Within r2SCAN+rVV10, cubic Si(110) with a cubic KCl(110) overlayer, coincidence cell 2 is found to have a work per unit area to separate the interface into two free surfaces of 0.396 J m-2, a shortest interfacial contact distance of 2.27 angstrom and an interfacial dipole energy of -2.52 eV.
Within r2SCAN, C$_{2}$Sb$_{3}$Sc$_{7}$ [Cmmm] is found to have a largest sphere-integrated spin magnetisation of 0.28 μ_B.
Ca in an interstitial position in amorphous aluminum-oxygen (40 at.% Al and 60 at.% O) (mean of the individual site values) was studied in r2SCAN (remark: the same calculation in HSE06 failed its lab check; a learned potential made the glass), where its (+/2+) double donor level above the valence band equals 3.89 eV, its (0/+) donor level above the valence band equals 3.69 eV and its (0/2+) transition level above the valence band equals 3.79 eV.
CoMnSnTi [F$\bar{4}$3m] was studied in r2SCAN, where its centroid of the Ti-projected phonon DOS equals 182 1/cm, its centroid of the Mn-projected phonon DOS equals 181 1/cm, its centroid of the Co-projected phonon DOS equals 132 1/cm and its centroid of the Sn-projected phonon DOS equals 138 1/cm.
CO$_{2}$ (carbon dioxide) [P4$_{2}$/mnm] (under 6 GPa pressure) was studied in LDA, where its cell volume per atom equals 10.0 Å³/atom. Experimentally, CO2 (Pa-3) at ambient pressure has a volume of 14.82 Å³/atom (150 K, diffraction).
Within r2SCAN, BaIn$_{5}$ [P6/mmm] is found to have an E$_{f}$ of -0.35 eV per atom.
Within r2SCAN + SOC, Ba2MgAsP [Cmc21] (remark: The undoped crystal's own electrons and holes change the coefficient by 10 μV/K or more up to 10¹⁸ per cm³ at 900 K, and the second set's often at heavier doping and lower temperature too. Those values hang on the gap, and on giving electrons and holes the same relaxation time. r2SCAN usually makes a gap too narrow. HSE06 gives these bands a gap of 1.37 eV) is found to have an undoped thermopower at 600 K with ∇T along a of -297 uV/K, an undoped thermopower at 900 K with ∇T along a of -260 uV/K, a b-axis Seebeck coefficient α$_{b}$ (undoped, T = 600 K) of -360 uV/K, a b-axis Seebeck coefficient α$_{b}$ (undoped, T = 900 K) of -292 uV/K, an intrinsic Seebeck coefficient along the c axis at 600 K of -284 uV/K and an intrinsic Seebeck coefficient along the c axis at 900 K of -280 uV/K.
ZnS [P63mc] (at 2.5 GPa) was studied in r2SCAN, where its softest optical mode frequency at q = 0 (negative if unstable) equals 20.18 1/cm, its ε$_{∞}$ (isotropic average) equals 5.433, its static refractive index n(0) averaged over directions equals 2.331 and its birefringence (n$_{e}$ − n$_{o}$) equals 0.003. Experimentally, ZnS (phase not stated) at ambient pressure has a refractive index of 2.37 (bulk value). Experimentally, ZnS (wurtzite, P63mc) at ambient pressure has a size of the birefringence of 0.02. Experimentally, ZnS (zincblende, F-43m) at ambient pressure has an electronic permittivity of 5.
ZrS3 [P21/m] was studied in r2SCAN+rVV10 and r2SCAN, where its effective LO phonon energy ħω_LO equals 39 meV.
Within r2SCAN, As$_{2}$LaLi$_{3}$ [P$\bar{3}$m1] (T = 600 K) is found to have a third- to second-order force ratio F$_{3}$/F$_{2}$ in percent at classical thermal displacements of 26, a four-phonon percentage of the total scattering rate of heat-carrying phonons of 23 and a coherences' conductivity κ$_{C}$ as a percentage of total lattice thermal conductivity of 15.
Within r2SCAN with HSE06 band edges, F-site Cl in rutile magnesium fluoride is found to have a (2+/3+) triple donor level below the conduction band of 9.39 eV, a (+/2+) double donor level above the valence band of 1.11 eV, a (+/2+) double donor level below the conduction band of 8.37 eV, a (0/+) donor level above the valence band of 1.62 eV and a (0/+) donor level below the conduction band of 7.85 eV.
Within r2SCAN, the Pb 4f XPS peak of PbS (lead sulfide) [Cmcm] (reference: lead, in space group 225) is found to have a binding energy relative to the valence band maximum of 136.93 eV, a BE shift of 0.03 eV, an initial-state contribution to the binding energy shift of -0.82 eV and a relaxation contribution to the binding energy shift of 0.86 eV.
Within r2SCAN, Pt$_{9}$ScTa$_{2}$ [P4/mmm] is found to have a R(450 nm) of 59 %, a R(550 nm) of 57 %, a R(633 nm) of 55 % and a R(650 nm) of 54 %.
Within r2SCAN, Cd$_{4}$Hg$_{2}$SSe$_{5}$ [P3m1] is found to have a cell volume per atom of 28.5 Å³/atom.
rock-salt lanthanum antimonide was studied in r2SCAN, where its relative energy of the zinc-blende phase equals 564 meV atom⁻¹.
Free carriers (electrons) in SrHI (strontium hydride iodide) [P4/nmm] was studied in r2SCAN + SOC, where its Seebeck coefficient S at T = 600 K and doping concentration 1e+18 cm⁻³ equals -589 uV/K, its Seebeck coefficient S at T = 600 K and doping concentration 1e+19 cm⁻³ equals -392 uV/K, its Seebeck coefficient S at T = 600 K and doping concentration 1e+20 cm⁻³ equals -206 uV/K and its Seebeck coefficient S at T = 600 K and doping concentration 1e+21 cm⁻³ equals -81 uV/K.